{"formula": "intermetallic TaRhCu4", "sg": "#216", "xc": "SevenNet-l3i5 (machine-learned potential)", "formation enthalpy [eV per atom]": -0.09}
{"formula": "niobium gallium germanide (Nb4GaGe)", "sg": "#124", "xc": "r2SCAN", "formation enthalpy [eV per atom]": -0.39}
{"formula": "CuInAt4", "sg": "#82", "xc": "r2SCAN+rVV10", "formation enthalpy [eV per atom]": -0.29}
{"formula": "barium lutetium bismuth oxide (Ba2LuBiO6)", "sg": "#148", "xc": "r2SCAN", "formation enthalpy [eV per atom]": -2.68}
{"formula": "Fe3Si2O8", "sg": "P21/c", "xc": "r2SCAN+U", "formation enthalpy [eV per atom]": -2.28}
{"formula": "Co4As3PSeS3", "sg": "#146", "xc": "PET-OMat-S (machine-learned potential)", "formation enthalpy [eV per atom]": -0.45}
{"formula": "lanthanum palladium antimonide (La3Pd3Sb4)", "sg": "#220", "xc": "r2SCAN+rVV10", "formation enthalpy [eV per atom]": -1.13}
{"formula": "intermetallic GdZnGa", "sg": "#194", "xc": "r2SCAN", "formation enthalpy [eV per atom]": -0.61}
{"formula": "intermetallic Cs3Ag2Hg7", "sg": "#139", "xc": "r2SCAN+rVV10", "formation enthalpy [eV per atom]": -0.11}
{"formula": "Hf4MoIr3", "sg": "I4/mmm", "xc": "vdW-DF-cx", "formation enthalpy [eV per atom]": -0.82}
{"formula": "AgCuPO4", "sg": "#14", "xc": "r2SCAN", "formation enthalpy [eV per atom]": -1.50}
{"formula": "Cr2Pt8P", "sg": "P4/mmm", "xc": "r2SCAN", "formation enthalpy [eV per atom]": -0.39}
{"formula": "francium platinum fluoride (Fr2PtF6)", "sg": "#225", "xc": "PBEsol", "formation enthalpy [eV per atom]": -2.16}
{"formula": "potassium lithium yttrium fluoride (KLiYF5)", "sg": "#14", "xc": "r2SCAN", "formation enthalpy [eV per atom]": -3.81}
{"formula": "niobium vanadium telluride (Nb3V2Te4)", "sg": "#12", "xc": "PBEsol", "formation enthalpy [eV per atom]": -0.36}
{"formula": "MoI2", "sg": "Cmce", "measured": "formation enthalpy = -105 kJ/mol, or -0.363 eV/atom", "xc": "vdW-DF-cx", "formation enthalpy [eV per atom]": -0.35}
{"formula": "zirconium fluoride (Zr2F)", "sg": "#164", "xc": "r2SCAN", "formation enthalpy [eV per atom]": -1.29}
{"formula": "intermetallic Ti2WCu6", "sg": "#191", "xc": "r2SCAN", "formation enthalpy [eV per atom]": 0.01}
{"formula": "yttrium zinc nickel selenide (Y2ZnNiSe5)", "sg": "#1", "xc": "r2SCAN+rVV10", "formation enthalpy [eV per atom]": -1.43}
{"formula": "rhombohedral LaCoO3", "measured": "formation enthalpy = -1232 kJ/mol (powder, 298.15 K, acid solution calorimetry)", "xc": "LDA", "remark": "doubtful: it includes the strain energy of another functional's geometry", "formation enthalpy [eV per atom]": -2.66}
{"formula": "CaFeGe2O6", "sg": "#14", "xc": "r2SCAN+U", "formation enthalpy [eV per atom]": -2.19}
{"formula": "sodium barium neptunium chloride (NaBaNpCl6)", "sg": "#163", "xc": "r2SCAN+rVV10", "formation enthalpy [eV per atom]": -2.52}
{"formula": "yttrium platinum silicide (Y2Pt12Si7)", "sg": "#147", "xc": "r2SCAN", "formation enthalpy [eV per atom]": -0.96}
{"formula": "calcium cobalt germanide (Ca2CoGe2)", "sg": "#12", "xc": "r2SCAN", "formation enthalpy [eV per atom]": -0.53}